Calculated properties

La2FeCoGe2C (space group Cm) by r²SCAN => D(EF) 0.32 per eV per atom
Fe4CoGe2 (space group R-3m) by GGA-PBEsol => electron-phonon mass enhancement parameter λ of minority-spin carriers 0.25, minority-spin transport electron-phonon coupling constant 0.24
CaH4As2O8 (space group P-1) by r2SCAN+rVV10 => bulk modulus K 49 GPa
orthorhombic SiB3(010) covered by cubic AlSb(110) by r2SCAN+rVV10 with HSE06 band edges => valence band lineup (AlSb measured from SiB3) 0.55 eV, conduction band lineup (AlSb measured from SiB3) -0.08 eV
hexagonal Ti2AlN(0001)/cubic TiN(100) interface by r2SCAN+rVV10 => work of separation 3.19 J/m2, closest atomic contact across the interface 2.12 angstrom, contact potential difference V_CPD 2.03 eV
CaMgZnF6 (space group P-31c), neutral Zn vacancy, Zn-rich by r²SCAN => unrelaxed defect formation energy 10.33 eV
Ba2MoO3F4 (space group Cc) by r²SCAN => vibrational frequency with the highest IR intensity 642 1/cm, integrated IR intensity (strongest peak) 1941 km/mol, combined IR intensity of all vibrational modes 6059 km/mol, largest ωLO among the polar modes 952 1/cm
hafnium silicate (space group I41/amd), pair made of oxygen-site nitrogen and silicon-site boron by r²SCAN (remark: B_Si–N_O(+4) has rearranged away from the named sites) => Eb for (B_{Si}–N_{O}) (q = +4) formed from B_{Si} (q = 0) + N_{O} (q = +4) (energy released on pairing) 4.19 eV
Rb2UHfS6 (space group R-3m) by r2SCAN+rVV10 => convex hull distance ΔE_hull 43 meV/atom, cohesive energy 4.86 eV per atom, volumetric mass density 4.74 g/cm3, formation energy E_f calculated with spin–orbit coupling (SOC) -1.594 eV per atom
calcium silicon nitride (space group I-42d) by DFT-LDA => theoretical energy gap 3.9 eV; vs experiment: CaSiN2 (orthorhombic, Pbca): optical gap 4.16 eV (approximate value, diffuse reflection spectrum)
Nb6CN5 (space group R32) by DFT-LDA => mean density of states in a window of roughly ±0.4 eV centred on EF 0.317 states/eV per atom
Ti8CN2 (space group C2/m) by r²SCAN => total magnetic moment per atom 0.0 Bohr magnetons per atom
Ag(001) in contact with La-terminated La2SiO5(010) by r2SCAN+rVV10 => interfacial spacing d 2.43 angstrom
Sr3GeO (space group Pnma) by HSE => lattice thermal conductivity along the most conductive direction at 300 K from the Boltzmann transport equation with HSE06 2.02 W m-1 K-1, HSE06 isotope effect P = κ_pure/κ_nat − 1 on the lattice thermal conductivity at 300 K 0.91 %
Y2NiGaGe5 (space group Amm2) by r²SCAN => unscreened Drude ħω_p 4.24 eV, lowest of the three principal unscreened plasma energies 1.94 eV, lowest volume plasmon energy Ep 15.76 eV, localised surface plasmon Q factor (−ε1/ε2) for 633 nm light 0.00, solar absorptance of an opaque sample 41 %, light transmittance τv of a 10 nm layer 25 %
Ba2Pd4Sn3Ge (space group P-4m2) by r²SCAN => total DOS at the Fermi energy calculated with SOC 0.54 per eV per atom
Mg2HfO4 (space group C2/m), magnesium-site lithium by DD-RSH-CAM (remark: further charges may be stable) => acceptor ionization energy (0/−1) 2.31 eV, (0/−1) CTL below the CBM 5.12 eV
Er5Sb3 (space group P63/mcm) by r2SCAN+rVV10 => total magnetic moment without the 4f contribution 0.76 μB per formula unit, non-4f contribution to the magnetisation 0.043 T, Fermi-level spin polarization in percent (4f moments excluded) -9
silicon tetrachloride (space group I-43m) by rVV10 => me* 0.70 mₑ
TaNbWAg3 (space group Pm) by GGA-PBEsol => frequency of the lowest Γ-point optical mode (negative values denote imaginary frequencies) 30.28 1/cm
Sc2RuNi(110) slab (space group P4/mmm), film thickness 6.7 Å by HSE => mean density of states in a window of roughly ±0.2 eV centred on EF 0.560 states/eV per atom
CsCu3O2 (space group P-3m1) by r2SCAN+U => volume per atom 21 Å3/atom; vs experiment: volume 21.65 Å³/atom (diffraction)
La4PNSe2 (space group P2/m) by r2SCAN+rVV10 => unscreened Drude ħω_p 3.08 eV, lowest of the three principal unscreened plasma energies 2.66 eV, lowest volume plasmon energy Ep 1.61 eV, spectral width of the transmission window above the plasmon 0.00 eV, solar absorptance of an opaque sample 64 %, light transmittance τv of a 10 nm layer 78 %
BaNiMo2O8 (space group R-3) by r2SCAN+U => elastic stiffness C15 4.8 GPa
Pna21 MgGeN2(010) on I41/a SrMoO4(001) by r2SCAN+rVV10 => work of separation 1.68 J/m2, closest atomic contact across the interface 1.83 angstrom, dipole potential step across the interface -0.37 eV
Li2SiS3 (space group Cmc21), 8 GPa by WC => theoretical energy gap 2.8 eV
Mn3Pt12Zn (space group P4/mmm) by r2SCAN with spin–orbit coupling => spin part of the magnetisation 0.68 T
trigonal ZrSe2(0001)/rhombohedral MgAl2Se4(0001) interface by r2SCAN+rVV10 => work of separation 0.271 J/m2, closest atomic contact across the interface 3.87 angstrom, dipole potential step across the interface 0.200 eV
Mn3Si2Se6 (space group P-31c) by HSE => theoretical energy gap 2.1 eV
ScAgAl (space group P-6m2) by r²SCAN => Drude plasma energy ħΩ_p 4.89 eV, root-mean-square Fermi velocity 5.18 ×10⁵ m/s, ρλ 11.6 ×10⁻¹⁶ Ω m², ħω_p,min 4.08 eV, ħω_p (max) 6.19 eV, product of resistivity and electron mean free path along the most favourable axis 7.58 ×10⁻¹⁶ Ω m²
Y4ZnS2 (space group Cmcm) by r²SCAN => Drude plasma energy ħΩ_p 2.45 eV, root-mean-square Fermi velocity 2.65 ×10⁵ m/s, ρλ 24.1 ×10⁻¹⁶ Ω m², ħω_p,min 1.85 eV, ħω_p (max) 3.11 eV, product of resistivity and electron mean free path along the most favourable axis 16.7 ×10⁻¹⁶ Ω m²
cubic HfN(100)/cubic Bi4Ge3O12(100) interface by r2SCAN+rVV10 (remark: this method failed a lab check: work of separation) => work of separation 2.32 J/m2